First-principles data

At the r2SCAN meta-GGA level, Sc₃Rh₄Ge (P4/mmm) shows a mean Bader basin volume V_Bader of Sc of 9.7 Å3, a mean Bader basin volume V_Bader of Rh of 20.2 Å3 and a mean Bader basin volume V_Bader of Ge of 15.4 Å3. At the rVV10 level, MgPt₃Se₈ (R3̄m) shows a lowest optical phonon frequency at Γ (imaginary shown as negative) of 55.35 1/cm. According to r2SCAN+U, orthoferrite TbFeO₃ has an average second-order on-site IFC of Tb atoms of 221 N/m, an average second-order on-site IFC of Fe atoms of 255 N/m and an average second-order on-site IFC of O atoms of 180 N/m. According to HSE06 with spin–orbit coupling, the GaAs₁₋ₓSbₓ (x = 0.6875)–CdS₁₋ₓSeₓ (x = 0.1875) heterointerface, (110) orientation, at the in-plane lattice constant of InP₀.₇₅Sb₀.₂₅ has a ΔEv (first layer relative to the second layer) of 1.74 eV, a calculated Eg(first layer) of 0.374 eV and a calculated Eg(second layer) of 1.74 eV. At the r2SCAN+rVV10 level, Rb₃Y₂AcSe₆ (C2/m) shows an electron occupation of the 4p subshell per selenium atom of 4.9 and an occupied Se 4p band center relative to the valence band maximum of -1.26 eV. According to r2SCAN with spin–orbit coupling, hole carriers in Ge₂S₃ (Pnma) (remark: The undoped crystal's own electrons and holes change the coefficient by 10 μV/K or more up to 10¹⁹ per cm³ at 600 K and up to 10¹⁹ at 900 K, and the second set's often at heavier doping and lower temperature too. Those values, of which some even have their sign reversed, hang on the gap, and on giving electrons and holes the same relaxation time. r2SCAN usually makes a gap too narrow. HSE06 gives these bands a gap of 0.99 eV) has a Seebeck coefficient (1e+18 cm⁻³ doping, 300 K) of 511 μV/K, a Seebeck coefficient (1e+19 cm⁻³ doping, 300 K) of 315 μV/K, a Seebeck coefficient (1e+20 cm⁻³ doping, 300 K) of 136 μV/K and a Seebeck coefficient (1e+21 cm⁻³ doping, 300 K) of 37 μV/K. At the r2SCAN meta-GGA level, the cubic Rb₂TiF₆ (111) surface (outermost layer Rb, subsurface 3 F, from the bulk band edges) shows an E_vac − E_VBM of 8.51 eV. At the r2SCAN meta-GGA level, BaPb₁₄Ti₁₆SnO₄₈ (Pmm2) shows an E_f of -2.59 eV atom⁻¹. According to r2SCAN+rVV10, MgMn3Se4 (Pmn21) (remark: without LO-TO splitting) has a top zone-centre optical mode of 284 1/cm. At the r2SCAN meta-GGA level, Ba₂ZnWSe₆ (Fm3̄m) shows an E_f of -1.04 eV atom⁻¹. According to r2SCAN+rVV10, amorphous Al56Si44 oxynitride with 29% N (remark: a learned potential made the glass) has a κ_min (Cahill-Pohl, 300 K) of 1.4 W/mK, a glass-limit thermal conductivity from Cahill's formula for T ≫ ΘD of 1.9 W/mK, a longitudinal sound velocity vl of 8.14 km/s and a transverse elastic wave velocity of 4.61 km/s. According to SevenNet-0 (machine-learned potential), RbYIn₂Br₆ (R3) has a lowest optical phonon frequency at Γ (imaginary shown as negative) of 26.24 1/cm. According to r2SCAN meta-GGA, Au₃TaSe₃S (R3m) has a bulk modulus B of 34 GPa. At the r2SCAN+U level, NiMn₃O₈ (R3̄m) shows an absolute value of the nuclear quadrupole coupling constant of manganese of 22.7 MHz and a frequency of the uppermost Mn NQR line of 6.70 MHz. According to r2SCAN+rVV10, C₁₃H₁₂N₄O (P1̄) has an electron band mass of 3.50 mₑ. At the r2SCAN meta-GGA level, Rb₂NaRhH₆ (P3̄m1) shows an rms vibrational amplitude of hydrogen in the c direction at 298 K of 0.187 Å and a √⟨u_⊥c²⟩ of H at 298 K of 0.197 Å. According to GGA-PBEsol, Zr₄GeSi (I422) (biaxially strained by -4.5% in the (100) plane, cell otherwise fixed) has a lowest optical phonon frequency at Γ (imaginary shown as negative) of 144.7 1/cm. According to r2SCAN+U, a disordered solid solution of YVₓAl₁₋ₓO₃ (x = 0.25) (Pnma) has a heat of mixing of 8.4 meV per atom, an Ω (regular solution model) of 0.225 eV per shared site, a total spin moment per atom of 0.10 μB/atom, a mass per unit volume of 5.39 g/cm3 and a relative excess volume V^E/V_Vegard of 0.2 %. According to r2SCAN meta-GGA, La₈PtIn₂ (C2/m) has a g(EF) of 0.87 per eV per atom. At the r2SCAN meta-GGA level, Na₂AgF₄ (P2₁/c) shows a Pugh's ratio B/G of 2.68, a longitudinal elastic wave velocity (vl) of 4.12 km/s, a shear wave velocity of 2.06 km/s, an average sound speed v_avg of 2.31 km/s, a Debye characteristic temperature of 288 K and a theoretical minimum κL of 0.81 W/mK. At the r2SCAN meta-GGA level, CaIr₄Ga₆ (I4̄2m) shows a dNN(Ir–Ga) of 2.39 Å and a dNN(Ca–Ir) of 3.09 Å. According to HSE06 with spin–orbit coupling, n-type carriers in Suzuki-type Li₆MgBr₈ (Fm3̄m) has a Seebeck coefficient (1e+18 cm⁻³ doping, 300 K) of -352 μV/K, a Seebeck coefficient (1e+19 cm⁻³ doping, 300 K) of -168 μV/K and a Seebeck coefficient (1e+20 cm⁻³ doping, 300 K) of -47 μV/K. At the MS-PBEl level, InSb (Cmcm) (under biaxial strain of +2% in the (100) plane) shows a cell volume per atom of 28.9 Å^3/atom. Measurements on unstrained InSb (F-43m) find a volume of 33.98 Å³/atom (diffraction). At the HSE06 hybrid DFT level, LaYO₃ (R3̄) shows a calculated direct band gap of 5.92 eV and a mass per unit volume of 5.74 g/cm3. At the r2SCAN meta-GGA level, the C15 YIr₂ (110) surface (outermost layer half a layer of Ir, subsurface YIr) shows a surface energy σ of 2.20 J m-2. According to r2SCAN+U, RbCrTiV₂O₈ (Cm) has a mass per unit volume of 3.84 g/cm3 and an energy relative to competing phases of 58 meV per atom. According to r2SCAN meta-GGA, monoclinic BaBiO₃ (C2/m) has an electric field gradient Vzz at Ba of -6.17 ×10²¹ V/m², a (Vxx − Vyy)/Vzz at the Ba site of 0.63, an absolute value of the nuclear quadrupole coupling constant of barium of 35.2 MHz and a frequency of the uppermost Ba NQR line of 18.7 MHz. At the r2SCAN+rVV10 with HSE06 band edges level, Fm-3m SrF2(111) on Fm-3m K2PdCl6(111) shows a ΔEv (film relative to the substrate) of -1.66 eV and a ΔEc (film relative to the substrate) of 5.27 eV. At the r2SCAN meta-GGA level, RbBaAlH₆ (F4̄3m) shows an energy above the convex hull of 0.0 meV per atom, a cohesion energy of 2.71 eV atom⁻¹ and a mass per unit volume of 3.28 g/cm3. At the HSE06 hybrid DFT level, KEuPd2F8 (I422) shows a calculated Eg of 1.82 eV. According to r2SCAN with HSE06 band edges, a V(O) center in Ba₂CaC₆O₆N₆ (R3̄) (remark: further charges may be stable) has an unpaired-electron count n_unp at a net charge of +2 of 0.00, an unpaired-electron count n_unp at a net charge of +1 of 1, an unpaired-electron count n_unp at a net charge of 0 of 0.00, an unpaired-electron count n_unp at a net charge of -1 of 1 and an unpaired-electron count n_unp at a net charge of -2 of 0.00. According to r2SCAN meta-GGA, 8H-SiC (P63mc) (at 4 GPa) has a lowest optical phonon frequency at Γ (imaginary shown as negative) of 115.2 1/cm, a mean high-frequency relative permittivity of 6.551, a long-wavelength refractive index n∞ averaged over polarisation directions of 2.559 and a Δn (ne − no) of 0.031. In the lab, SiC (8-layer polytype, P63mc) shows a size of the birefringence of 0.0377 (doped, at 584 nm, interference fringes in a prism). In the lab, SiC (wurtzite, P63mc) at ambient pressure shows a refractive index of 2.648 (at 589.5 nm). In the lab, SiC (α) at ambient pressure shows an electronic permittivity of 6.7 (from n squared).